Simulation summary

KBiO2 in C2/c, (10-1) surface by band alignment in G0W0 (on r2SCAN's bands) → surface ionization energy (G0W0) 6.65 eV, depth of the G0W0 quasiparticle conduction band edge below the vacuum level 3.34 eV
BiCr4Cu3O12 in Im-3, no. 204 by r2SCAN+U → lightness (L*) 55, a* -2, CIELAB yellow-blue coordinate b* -6, chroma C* 6
CuFe2Pd6 in Fmmm, no. 69 by HSE → calculated electronic band gap 0.00 eV
MnNi2Y in R-3m, no. 166 by r²SCAN → formation energy per atom -0.29 eV atom⁻¹
GeMg2O4 in Cmc21, no. 36 by GGA-PBEsol → volume per atom 9.4 Å³ per atom [observed: GeMg2O4 (Fd-3m): volume 10.01 Å³/atom (diffraction)]
KPt2S3 in R-3m, no. 166, O substitutional on S by r2SCAN with HSE06 band edges → number of unpaired electrons (q = 0) 0.00, number of unpaired electrons (q = -1) 1
CoPt8 in I4/mmm by r²SCAN → average DOS within approximately ±0.2 eV of the Fermi level 1.036 states/eV per atom, spin polarization around the Fermi energy -16.95 %, maximum local spin moment 2.344 μ_B
MoO7Sr3Ti in Imm2, no. 44 by r2SCAN+U → formation energy per atom -3.05 eV atom⁻¹
ordered Ta0.5Nb0.5Mo in F-43m, no. 216 by r²SCAN → formation energy per atom -0.09 eV atom⁻¹
Cu3Au-type MnPt3, (111)-plane biaxial strain: -1% by r²SCAN → softest optical mode frequency at q = 0 (negative if unstable) 120.0 cm-1
R-3m LaCuO2(01-12) on Pnma CaSnO3(010) by r2SCAN+rVV10 → work of separation W_sep 1.71 J m-2, shortest film–substrate distance 2.06 Å, dipole potential step across the interface -0.911 eV
CaGa2As2 in P63/mmc, Sn on As's site, in the growth that favours it most by r2SCAN with HSE06 band edges → formation energy at the VBM for charge state 0 0.56 eV, formation energy at the VBM for charge state -1 0.57 eV